Calculations on trigonal F1 Ir1 S1 in #156 with r2SCAN and r2SCAN+rVV10 yield an electronic contribution to the dielectric constant of 8.62, an ionic dielectric constant of 5.54, an index of refraction of 2.94, a birefringence Δn of 1.258, a sub-bandgap reflectance of 0.242 and an electronic polarizability of 7.82 Å³ per formula unit.
Calculations on ZnInGaSe2S2 in P1 with HSE06 yield an electronic contribution to the dielectric constant of 5.75, an index of refraction of 2.40, a birefringence Δn of 0.031, a sub-bandgap reflectance of 0.169 and an electronic polarizability of 25.0 Å³ per formula unit.
With HSE06, we obtain for monoclinic La1 N4 Y3 in #13 an electronic contribution to the dielectric constant of 8.33, an index of refraction of 2.89, a birefringence Δn of 0.013, a sub-bandgap reflectance of 0.236 and an electronic polarizability of 21.2 Å³ per formula unit.
In experiments on KH2PO4 (I-42d), the electronic permittivity is 2.28 (single crystal, at 500 nm, in the basal plane, square of index near 500 nm, not long-wavelength limit), the refractive index is 1.51 (at 546.1 nm) and the size of the birefringence is 0.041 (single crystal, at 589 nm, negative uniaxial). With r²SCAN, we obtain for KH2PO4 in Fdd2 an electronic contribution to the dielectric constant of 2.24, an ionic dielectric constant of 3.69, an index of refraction of 1.50, a birefringence Δn of 0.045, a sub-bandgap reflectance of 0.040 and an electronic polarizability of 6.77 Å³ per formula unit.
Calculations on orthorhombic As2 Ba1 Ca1 Zn1 in #36 with r2SCAN and r2SCAN+rVV10 yield an electronic contribution to the dielectric constant of 9.62, an ionic dielectric constant of 7.83, an index of refraction of 3.10, a birefringence Δn of 0.042, a sub-bandgap reflectance of 0.263 and an electronic polarizability of 23.3 Å³ per formula unit.
Calculations on rhombohedral Bi3 O14 Ta3 Zn2 in #166 with r²SCAN (remark: has imaginary modes) yield an electronic contribution to the dielectric constant of 5.93, an index of refraction of 2.43, a birefringence Δn of 0.091, a sub-bandgap reflectance of 0.174, an electronic polarizability of 41.9 Å³ per formula unit and a highest longitudinal-optic (LO) polar mode frequency of 715 1/cm.
With HSE06, we obtain for Ba2Co(OH)6 in P21/c an electronic contribution to the dielectric constant of 3.00, an index of refraction of 1.73, a birefringence Δn of 0.012, a sub-bandgap reflectance of 0.072 and an electronic polarizability of 15.3 Å³ per formula unit.
With HSE06, we obtain for rhombohedral Ca1 Mg1 Te2 in #166 an electronic contribution to the dielectric constant of 6.59, an index of refraction of 2.57, a birefringence Δn of 0.006, a sub-bandgap reflectance of 0.193 and an electronic polarizability of 18.0 Å³ per formula unit.
In experiments on ZnO (wurtzite, P63mc), the electronic permittivity is 3.73 (300 K, square of refractive index). In experiments on ZnO (zincite, P63mc), the refractive index is 2 and the size of the birefringence is 0.016 (at 589 nm, uniaxial positive). Calculations on zinc-blende ZnO with HSE06 yield an electronic contribution to the dielectric constant of 3.79, an index of refraction of 1.95, a birefringence Δn of 0.000, a sub-bandgap reflectance of 0.103 and an electronic polarizability of 2.71 Å³ per formula unit.
Measurements on BN (P63/mmc) find an electronic permittivity of 4.95 (hexagonal (hBN), in the basal plane, optical measurements), a refractive index of 1.8 (hexagonal) and a size of the birefringence of 0.9 (hexagonal layered (hBN), single crystal, at 250 nm, optically negative, imaging spectroscopic ellipsometry). Calculations on h-BN in P63/mmc with r2SCAN and r2SCAN+rVV10 yield an electronic contribution to the dielectric constant of 3.88, an ionic dielectric constant of 1.37, an index of refraction of 1.97, a birefringence Δn of 0.466, a sub-bandgap reflectance of 0.107 and an electronic polarizability of 2.06 Å³ per formula unit.
Calculations on trigonal Cr1 Er1 O6 Te1 in #163 with r2SCAN+U and HSE06 yield an electronic contribution to the dielectric constant of 3.82, an ionic dielectric constant of 7.92, an index of refraction of 1.95, a birefringence Δn of 0.158, a sub-bandgap reflectance of 0.104 and an electronic polarizability of 12.5 Å³ per formula unit.
Calculations on monoclinic Cu1 F2 Mo1 O3 in #11 with r2SCAN and HSE06 yield an electronic contribution to the dielectric constant of 3.79, an ionic dielectric constant of 22.0, an index of refraction of 1.95, a birefringence Δn of 0.311, a sub-bandgap reflectance of 0.103 and an electronic polarizability of 10.2 Å³ per formula unit.
With r²SCAN, we obtain for rhombohedral Al7 Ga1 O12 in #148 an electronic contribution to the dielectric constant of 3.16, an ionic dielectric constant of 7.27, an index of refraction of 1.78, a birefringence Δn of 0.011, a sub-bandgap reflectance of 0.079 and an electronic polarizability of 17.3 Å³ per formula unit.
Calculations on orthorhombic F1 H1 Na1 O4 P1 Sn1 in #62 with HSE06 yield an electronic contribution to the dielectric constant of 2.87, an index of refraction of 1.69, a birefringence Δn of 0.124, a sub-bandgap reflectance of 0.066 and an electronic polarizability of 10.5 Å³ per formula unit.
With HSE06, we obtain for NiMnSc2O6 in P21/c an electronic contribution to the dielectric constant of 5.54, an index of refraction of 2.35, a birefringence Δn of 0.076, a sub-bandgap reflectance of 0.163 and an electronic polarizability of 14.2 Å³ per formula unit.
Calculations on Rb2LaNb2O7Cl in P4/mmm with r²SCAN yield an electronic contribution to the dielectric constant of 3.71, an ionic dielectric constant of 54.7, an index of refraction of 1.93, a birefringence Δn of 0.166, a sub-bandgap reflectance of 0.100 and an electronic polarizability of 25.8 Å³ per formula unit.
Calculations on rhombohedral F6 Li1 Ru1 in #148 with HSE06 yield an electronic contribution to the dielectric constant of 2.47, an index of refraction of 1.57, a birefringence Δn of 0.003, a sub-bandgap reflectance of 0.050 and an electronic polarizability of 7.74 Å³ per formula unit.
Calculations on monoclinic In1 Mo1 O4 in #14 with HSE06 yield an electronic contribution to the dielectric constant of 5.67, an index of refraction of 2.38, a birefringence Δn of 0.083, a sub-bandgap reflectance of 0.167 and an electronic polarizability of 10.5 Å³ per formula unit.
With r²SCAN, we obtain for orthorhombic C1 N1 Na1 S1 in #62 an electronic contribution to the dielectric constant of 2.66, an ionic dielectric constant of 2.08, an index of refraction of 1.63, a birefringence Δn of 0.245, a sub-bandgap reflectance of 0.058 and an electronic polarizability of 6.41 Å³ per formula unit.
Calculations on CuTi2(PO4)3 in R-3c with r²SCAN (remark: has imaginary modes) yield an electronic contribution to the dielectric constant of 4.70, an index of refraction of 2.17, a birefringence Δn of 0.388, a sub-bandgap reflectance of 0.136, an electronic polarizability of 29.2 Å³ per formula unit and a highest longitudinal-optic (LO) polar mode frequency of 1234 1/cm.
With HSE06, we obtain for AgPdF4 in P21/c an electronic contribution to the dielectric constant of 4.43, an index of refraction of 2.10, a birefringence Δn of 0.277, a sub-bandgap reflectance of 0.127 and an electronic polarizability of 10.3 Å³ per formula unit.
With r²SCAN, we obtain for orthorhombic Ca1 Mg2 Se3 in #71 an electronic contribution to the dielectric constant of 5.59, an ionic dielectric constant of 14.3, an index of refraction of 2.37, a birefringence Δn of 0.014, a sub-bandgap reflectance of 0.165 and an electronic polarizability of 19.4 Å³ per formula unit.
Calculations on CdInAsS in R3m with HSE06 yield an electronic contribution to the dielectric constant of 7.85, an index of refraction of 2.80, a birefringence Δn of 0.175, a sub-bandgap reflectance of 0.225 and an electronic polarizability of 17.7 Å³ per formula unit.
Calculations on triclinic C10H26O6P2Sn in #2 with HSE06 yield an electronic contribution to the dielectric constant of 2.44, an index of refraction of 1.56, a birefringence Δn of 0.046, a sub-bandgap reflectance of 0.048 and an electronic polarizability of 31.3 Å³ per formula unit.
With HSE06, we obtain for triclinic B2 Fe1 Ge1 O6 in #2 an electronic contribution to the dielectric constant of 3.38, an index of refraction of 1.84, a birefringence Δn of 0.110, a sub-bandgap reflectance of 0.087 and an electronic polarizability of 9.46 Å³ per formula unit.
Calculations on NiSiO3 in C2/c with r2SCAN+U and HSE06 yield an electronic contribution to the dielectric constant of 3.12, an ionic dielectric constant of 3.70, an index of refraction of 1.77, a birefringence Δn of 0.046, a sub-bandgap reflectance of 0.077 and an electronic polarizability of 5.31 Å³ per formula unit.
Calculations on tetragonal F6 Nb1 Ti1 in #139 with r2SCAN+U and HSE06 (remark: has imaginary modes) yield an electronic contribution to the dielectric constant of 2.82, an ionic dielectric constant of 2.96, an index of refraction of 1.68, a birefringence Δn of 0.124, a sub-bandgap reflectance of 0.064 and an electronic polarizability of 12.0 Å³ per formula unit.
Calculations on Ba6Te2Se3S in C2/m with HSE06 yield an electronic contribution to the dielectric constant of 4.83, an index of refraction of 2.20, a birefringence Δn of 0.005, a sub-bandgap reflectance of 0.140 and an electronic polarizability of 60.8 Å³ per formula unit.
With r2SCAN+U and HSE06, we obtain for rhombohedral Ni1 O6 Pt1 Sr3 in #167 an electronic contribution to the dielectric constant of 4.18, an ionic dielectric constant of 8.62, an index of refraction of 2.04, a birefringence Δn of 0.160, a sub-bandgap reflectance of 0.118 and an electronic polarizability of 18.3 Å³ per formula unit.
Calculations on monoclinic As1 Mg1 P1 Si1 in #9 with HSE06 yield an electronic contribution to the dielectric constant of 7.98, an index of refraction of 2.82, a birefringence Δn of 0.053, a sub-bandgap reflectance of 0.228 and an electronic polarizability of 14.7 Å³ per formula unit.
Calculations on rhombohedral C4 Ca3 O12 Sr1 in #155 with HSE06 yield an electronic contribution to the dielectric constant of 2.50, an index of refraction of 1.58, a birefringence Δn of 0.158, a sub-bandgap reflectance of 0.051 and an electronic polarizability of 20.7 Å³ per formula unit.
Calculations on orthorhombic Ba1 Cr2 S4 in #59 with r2SCAN and HSE06 yield an electronic contribution to the dielectric constant of 6.24, an ionic dielectric constant of 4.70, an index of refraction of 2.50, a birefringence Δn of 0.363, a sub-bandgap reflectance of 0.184 and an electronic polarizability of 24.2 Å³ per formula unit.